Computed values

Calculations on rock-salt lanthanum monotelluride (Fm-3m, #225) with DFT-PBEsol yield a cell volume per atom of 32.6 Å³/atom. Experiment gives LaTe (Fm-3m) a volume of 33.22 Å³/atom (diffraction).

Calculations on CuPt-ordered In₀.₅Ga₀.₅As (R3m, #160) (+3% (0001) biaxial strain) with PBE+D3(BJ) yield a cell volume per atom of 26.9 Å³/atom.

Calculations on V₄MoO₁₃ (P1, #1) with DFT (r2SCAN) yield a cell volume per atom of 13.0 Å³/atom.

Calculations on NaN3 (R-3m) with DFT (r2SCAN) yield a cell volume per atom of 14.3 Å³/atom.

Calculations on ordered Zn₀.₂₅Hg₀.₇₅S (P-43m, #215) with Stillinger-Weber (force field) yield a cell volume per atom of 23.8 Å³/atom.

With DFT-PBEsol, we obtain for NaHoTi₂O₆ (Pmn2₁, #31) a cell volume per atom of 10.8 Å³/atom.

With DFT (r2SCAN), we obtain for MoRuP (P-62m, #189) a cell volume per atom of 13.5 Å³/atom.

Calculations on KBr (Pm-3m) with r2SCAN+rVV10 yield a cell volume per atom of 30.4 Å³/atom. As measured, KBr (Fm-3m) has a volume of 35.94 Å³/atom (diffraction).

With DFT (r2SCAN), we obtain for lanthanum iodide (LaI₃) (P-62m, #189) a cell volume per atom of 63.3 Å³/atom.

With DFT-PBE, we obtain for A15 Nb₃Ir a cell volume per atom of 17.2 Å³/atom. When it is measured, the volume is 16.92 Å³/atom (diffraction).

Calculations on (SBr₂)(POBr₃) (P1, #1) with r2SCAN+D4 yield a cell volume per atom of 30.8 Å³/atom.

Calculations on Pt₂AuH (P3m1, #156) with DFT (r2SCAN) yield a cell volume per atom of 13.0 Å³/atom.

With DFT (r2SCAN), we obtain for B2 rhodium aluminide (ε_[111] = -1%, uniaxial) a cell volume per atom of 13.1 Å³/atom.

With PBE+D4, we obtain for rock-salt RbH (Fm-3m) a cell volume per atom of 26.6 Å³/atom. In experiments on it, the volume is 27.50 Å³/atom (diffraction).

With PET-MAD-S 1.6 (machine-learned potential), we obtain for hexagonal sodium phosphide (-1% (0001) biaxial strain) a cell volume per atom of 22.7 Å³/atom. Experimentally, unstrained Na3P (P63/mmc) has a volume of 23.32 Å³/atom (165 K, diffraction).

Calculations on KO₃Cl phase II with DFT (r2SCAN) yield a cell volume per atom of 15.9 Å³/atom. Experiment gives KO3Cl (P21/m) a volume of 17.05 Å³/atom (diffraction).

Calculations on Hf₂GaSb₃ (P-4m2, #115) with DFT-PBEsol yield a cell volume per atom of 21.5 Å³/atom.

Calculations on Rb₂FeF₄ (I4/mmm, #139) with DFT-PBEsol yield a cell volume per atom of 17.1 Å³/atom.

Calculations on ordered RbI₀.₅Br₀.₅ (P4/mmm, #123) with DFT (r2SCAN) yield a cell volume per atom of 46.5 Å³/atom.

Calculations on lithium metatitanate (Li₂TiO₃) (Pmmn, #59) with DFT (r2SCAN) yield a cell volume per atom of 8.6 Å³/atom. In the lab, Li2TiO3 (C2/c) shows a volume of 8.86 Å³/atom (diffraction).

Calculations on LuI3 (R-3) with HSE06+D3 yield a cell volume per atom of 38.5 Å³/atom.

With DFT-PBE, we obtain for ZrV₂B₆ (P6/mmm, #191) a cell volume per atom of 8.6 Å³/atom.

With r2SCAN+U, we obtain for CaFeO3 (R-3c) a cell volume per atom of 10.7 Å³/atom.

With r2SCAN+rVV10, we obtain for MoGeSi (I4mm, #107) a cell volume per atom of 14.1 Å³/atom.

Calculations on Zn2C (Fm-3m) with r2SCAN+rVV10 yield a cell volume per atom of 11.4 Å³/atom.

With rev-vdW-DF2, we obtain for LiSrN (P4₂/mmc, #131) a cell volume per atom of 17.9 Å³/atom.

Calculations on VP2O7 (P21) with DFT-PBE yield a cell volume per atom of 13.1 Å³/atom. As measured, it has a volume of 12.38 Å³/atom (diffraction).

With DFT-PBEsol, we obtain for CsAu₃Te₂ (P-3m1, #164) a cell volume per atom of 32.8 Å³/atom.

With r2SCAN+rVV10, we obtain for Ti₃PdO (Pm-3m, #221) a cell volume per atom of 13.5 Å³/atom.

With DFT-PBEsol, we obtain for Ti₂AlC MAX phase (-1.5% (0001) biaxial strain) a cell volume per atom of 13.3 Å³/atom.

Calculations on ZrRuSb (F-43m) with PET-OMAD-S (machine-learned potential) yield a cell volume per atom of 20.5 Å³/atom.

With DFT-PBEsol, we obtain for BaPd₂Ge₂ (I4/mmm, #139) a cell volume per atom of 21.2 Å³/atom.